When Ba6NiAg2 (Amm2) is calculated with r²SCAN+rVV10, the volume is 38 Å³ per atom.

When C8H14Cl4CuN4S2 (P-1) is calculated with r²SCAN+rVV10, the volume is 12 Å³ per atom.

We ran r2SCAN meta-GGA on Zr8C2N3 (C2/m) and found that its volume is 15 Å³ per atom.

When PbCl2-type ThS2 (Pnma) is calculated with HSE06+D3, the volume is 21 Å³ per atom. As measured, it has a volume of 22.25 Å³/atom (diffraction).

We ran r2SCAN meta-GGA on ordered BeSnAs1.5P0.5 (C2) and found that its volume is 22 Å³ per atom.

We ran PET-OMAD-S (machine-learned potential) on Si (Ia-3) (under 2 GPa pressure) and found that its volume is 18 Å³ per atom. In the lab, Si (Ia-3) at ambient pressure shows a volume of 18.26 Å³/atom (diffraction).

When Ag2CoV2Te6 (C2/m) is calculated with r²SCAN+rVV10, the volume is 26 Å³ per atom.

We ran HSE06+D3(BJ) on TiSn2S6 (C2/m) and found that its volume is 21 Å³ per atom.

When Sc2S3 (Fddd) is calculated with HSE06 hybrid DFT, the volume is 21 Å³ per atom.

When BaSr2SnO (P4/mmm) is calculated with r²SCAN+rVV10, the volume is 29 Å³ per atom.

We ran r²SCAN+SOC on ZrIrGa5 (P4/mmm) and found that its volume is 17 Å³ per atom.

When Mg2ScPd2 (C2/m) (under uniaxial strain of -0.8% in the [001] direction) is calculated with MS-B86bl, the volume is 18 Å³ per atom.

When zircon-type LuVO4 is calculated with B3LYP, the volume is 13 Å³ per atom. Experimentally, it has a volume of 12.80 Å³/atom (298 K, diffraction).

When ZnWN2 (P63mc) (under 20 GPa pressure) is calculated with GGA-PBEsol, the volume is 10 Å³ per atom.

When Co32Si15B (Cm) is calculated with r2SCAN meta-GGA, the volume is 10 Å³ per atom.

When NiV6Te6 (P-62m) is calculated with r²SCAN+rVV10, the volume is 21 Å³ per atom.

We ran r2SCAN meta-GGA on Au3In2 (P-3m1) and found that its volume is 21 Å³ per atom.

We ran r²SCAN+rVV10 on Nb2Mo2O11 (Imm2) and found that its volume is 13 Å³ per atom.

When Sr8CuN2 (C2/m) is calculated with r²SCAN+rVV10, the volume is 42 Å³ per atom.

When RuZn5 (Immm) is calculated with r2SCAN meta-GGA, the volume is 14 Å³ per atom.

When Se2Br (C2/m) is calculated with rVV10, the volume is 28 Å³ per atom.

We ran N12 on SrPtTeO6 (P312) and found that its volume is 14 Å³ per atom.

When C15H15NSe2 (P-1) is calculated with r²SCAN+rVV10, the volume is 10 Å³ per atom.

We ran r2SCAN meta-GGA on CrPt9Zn2 (P4/mmm) and found that its volume is 15 Å³ per atom.

When NbRu2Al (Fm-3m) (+1% uniaxial strain along [111]) is calculated with MS1, the volume is 15 Å³ per atom. Experimentally, unstrained NbRu2Al (Fm-3m) has a volume of 14.43 Å³/atom (diffraction).

We ran GGA-PBEsol on La2Ni4Sb2CN (C2/m) (under uniaxial strain of -0.75% in the [010] direction) and found that its volume is 16 Å³ per atom.

When CaPaWO6 (P-31c) is calculated with r2SCAN meta-GGA, the volume is 14 Å³ per atom.

We ran GGA-PBEsol on Mg4PdPt2 (R-3m) and found that its volume is 17 Å³ per atom.

When AsSe2 (R-3m) is calculated with HSE06+D3(BJ), the volume is 22 Å³ per atom.

We ran r2SCAN meta-GGA on HoErCF2 (P3m1) and found that its volume is 14 Å³ per atom.

When a random alloy of Y0.75Sc0.25Ni4As2 (P42/mnm) is calculated with r2SCAN meta-GGA, the volume is 14 Å³ per atom.

When TiTaSi2 (Immm) is calculated with GGA-PBEsol, the volume is 15 Å³ per atom.